Computed values

When Na₂Mg₂Al(PO₄)₃ (Iba2, #45) is calculated with r2SCAN, of the electrons alone, at long wavelengths, the optical refractive index is 1.638 and the refractive index anisotropy (Δn) is 0.008.
When MgTe2O5 (Pbcn) is calculated with r2SCAN+D3 (remark: of the electrons alone, at long wavelengths), the optical refractive index is 2.05 and the refractive index anisotropy (Δn) is 0.143.
When tetragonal double perovskite Sr₂GaSbO₆ is calculated with r2SCAN, of the electrons alone, at long wavelengths, the optical refractive index is 1.999 and the refractive index anisotropy (Δn) is 0.008.
When beryl (Be₃Al₂Si₆O₁₈) is calculated with RPBE (remark: of the electrons alone, at long wavelengths), the optical refractive index is 1.59 and the refractive index anisotropy (Δn) is 0.00523. Experiment gives it a refractive index of 1.58 (beryl, at 589.3 nm, emerald) and a size of the birefringence of 0.006 (beryl, single crystal, at 589 nm).
We ran r2SCAN+rVV10 with independent particles and HSE06's gap, at 589 nm on rock-salt BaSe (Fm-3m) (on the r2SCAN+rVV10 structure) and found that its optical refractive index is 2.31 and its refractive index anisotropy (Δn) is 0.000. In experiments on it, the refractive index is 2.268 (B1, at 589 nm).
When cuspidine-type Gd₄Ga₂O₉ is calculated with HSE06, on the structure from r2SCAN, of the electrons alone, at long wavelengths, the optical refractive index is 1.890 and the refractive index anisotropy (Δn) is 0.027.
When cubic SrTiO₃ (Pm3̄m, #221) is calculated with r2SCAN0 (remark: of the electrons alone, at long wavelengths), the optical refractive index is 2.18 and the refractive index anisotropy (Δn) is 0.000. In experiments on it, the refractive index is 2.41 (visible light). In experiments on SrTiO3 (phase not stated), the size of the birefringence is 0.001 (single crystal, 99% 18O-substituted, ferroelectric, approximate low-temperature maximum, zero field, rotating analyzer).
We ran BLYP on BaGd2ZnO5 (Pnma) (remark: of the electrons alone, at long wavelengths) and found that its optical refractive index is 2.16 and its refractive index anisotropy (Δn) is 0.0316.
When wolframite-type MgWO₄ (P2/c, #13) (at the r2SCAN geometry) is calculated with r2SCAN with independent particles and HSE06's gap, at 589 nm, the optical refractive index is 2.15 and the refractive index anisotropy (Δn) is 0.110. Experiment gives MgWO4 (P2/c) a refractive index of 2.167 (at 1064 nm, greatest principal value, prisms).
When ScF3 (Pm-3m) (on the r2SCAN structure) is calculated with DFT (PBEsol) (remark: on the structure from r²SCAN, of the electrons alone, at long wavelengths), the optical refractive index is 1.50 and the refractive index anisotropy (Δn) is 0.000. Experiment gives it a refractive index of 1.4 (single crystal, refractometry at 589 nm).